First-principles data

- M-type gadolinium orthotantalate, Pt_Ta, 1 in 4: PBEsol a-axis length 6.932 Å, b lattice parameter 10.94 Å, lattice parameter c 5.059 Å, avg. dopant–NN distance (4 neighbors) 1.950 Å, change in average atomic volume -0.168 %
- AlGeP (space group P3m1): r2SCAN upper limit of the phonon spectrum 474 1/cm, frequency of the uppermost LO branch as q → 0 473 1/cm, centroid of the phonon DOS 266 1/cm, Debye temperature ΘD based on the mean phonon frequency ⟨ω⟩ 511 K, widest phononic band gap 8 1/cm, zero-point energy (ZPE) 49.5 meV atom⁻¹
- Ti6PtTe2 (space group P-62m): r2SCAN Te quadrupolar asymmetry parameter ηQ 0.00
- Lu2Zr2Cu2O (space group I4/mmm): r2SCAN ΔEf -0.98 eV atom⁻¹
- ordered LaMg0.2Zn0.8 (space group P4/mmm, tetragonal): r2SCAN EFG Vzz (Mg) 0.24 ×10²¹ V/m², Mg quadrupolar asymmetry parameter ηQ 0.00, magnitude of the Mg quadrupole coupling constant 1.16 MHz, maximum magnesium nuclear quadrupole resonance (NQR) frequency 0.347 MHz
- ZnMg26S27 (space group F-43m, cubic): r2SCAN magnetic moment per atom 0.00 μ_B/atom
- AgPt2IrBa8 (space group P2/m, monoclinic): r2SCAN Ba-5d N(EF) per eV per Ba atom 0.32, Ir-5d N(EF) per eV per Ir atom 0.081, Pt-5d N(EF) per eV per Pt atom 0.034, Ag-4d N(EF) per eV per Ag atom 0.007
- amorphous Sb14Ge12Ga8Te66: r2SCAN+rVV10 (remark: a learned potential made the glass) harmonic specific heat at 500 K 0.214 kJ/(kg K), harmonic specific heat at 600 K 0.214 kJ/(kg K)
- AlRhLa (space group P-62m, hexagonal): r2SCAN ΔEf -0.83 eV atom⁻¹
- Cu2LiAsSe4 (space group I-42m, tetragonal): r2SCAN EFG Vzz (Se) 46.1 ×10²¹ V/m², Se quadrupolar asymmetry parameter ηQ 0.26
- NiCoFe4 (space group C2/m, monoclinic): r2SCAN ΔEf -0.09 eV atom⁻¹
- Ba8Sb5Br (space group I-4, tetragonal): r2SCAN+rVV10 Br 4p orbital occupancy per atom 5.8, centroid of the occupied Br 4p PDOS (E_VBM = 0) -4.71 eV
- NpGa3 (space group P4/mmm): LDA (remark: not the ground state) N(E) within ~0.4 eV of EF 1.821 states/eV per atom, largest local magnetic moment (spin contribution) 3.368 μ_B [experimental value: NpGa3 (Pm-3m): ordered moment = 1.5 μB (for Np, Mössbauer spectroscopy)]
- Fm-3m BaO(100) on Fm-3m NaCl(100): r2SCAN+rVV10 with HSE06 band edges band offset VBM(BaO) − VBM(NaCl) 2.09 eV, band offset CBM(BaO) − CBM(NaCl) -1.37 eV
- CuSb2Xe2F16 (space group P21/c): r2SCAN+U+rVV10 mean atoms-in-molecules (AIM) charge on Cu 1.52 e, mean atoms-in-molecules (AIM) charge on Sb 3.40 e, mean atoms-in-molecules (AIM) charge on Xe 1.32 e, mean atoms-in-molecules (AIM) charge on F -0.68 e
- rock-salt CaS (space group Fm-3m), at 300 K: r2SCAN lattice thermal conductivity 27 W/m-K, isotopically pure lattice thermal conductivity 29 W/m-K, phonon thermal conductivity κph in grains of size 100 nm 17 W/m-K, lattice heat diffusivity 16 mm²/s, isochoric heat capacity Cv 1.65 MJ/(m³ K), Cv-weighted anharmonic phonon linewidth as % of frequency 0.64
- (1 1 1)-oriented Rh3Sc surface (space group Pm-3m, cubic): r2SCAN+rVV10 surface energy γ 2.32 J m⁻²
- Rb3AsO4 (trirubidium arsenate) (space group Pnma, orthorhombic), (1 0 0) facet, top layer O, then 2 Rb: r2SCAN outward relaxation of surface O atoms relative to the slab center -0.14 Å
- IrCr2B2 (space group Immm, orthorhombic): r2SCAN shortest B–B bond length 1.74 Å, NN Ir–B separation 2.18 Å, NN Cr–B separation 2.36 Å
- Pt4Ni4Mn (space group I4/mmm, tetragonal): r2SCAN shear modulus of elasticity 95.3 GPa, elastic modulus 249 GPa, Poisson's ratio 0.31, mass per unit volume 15 g cm⁻³, hydrostatic bulk modulus 216 GPa, elastic anisotropy (universal index) 0.67
- zincblende Si0.5Ge0.5 (space group F-43m, cubic), F_i–F_i complex, an ordered alloy: HSE06 (remark: F_i–F_i(0) can rearrange into a lower defect; F_i(+1) can rearrange into a lower defect; F_i can rearrange into a lower defect) binding energy Eb (p-type limit, EF = Ev, isolated defects minus complex) 0.41 eV
- orthorhombic diantimony triselenide (space group Pnma, orthorhombic): r2SCAN with spin–orbit coupling (remark: The undoped crystal's own electrons and holes change the coefficient by 10 μV/K or more up to 10¹⁸ per cm³ at 900 K, and the second set's often at heavier doping and lower temperature too. Those values hang on the gap, and on giving electrons and holes the same relaxation time. r2SCAN usually makes a gap too narrow. HSE06 gives these bands a gap of 1.31 eV) intrinsic Sbb(600 K) -658 μV/K, intrinsic Sbb(900 K) -440 μV/K, intrinsic c-axis thermopower at 600 K 98 μV/K, intrinsic c-axis thermopower at 900 K 33 μV/K
- ErAu on SiGe(110): r2SCAN with HSE06 band edges (remark: this method failed its lab check; 4f levels left out) n-SBH 0.62 eV, p-SBH 0.41 eV
- Ca3Rh2Ga9 (space group Immm): r2SCAN EFG Vzz (Rh) -3.16 ×10²¹ V/m², Rh quadrupolar asymmetry parameter ηQ 0.56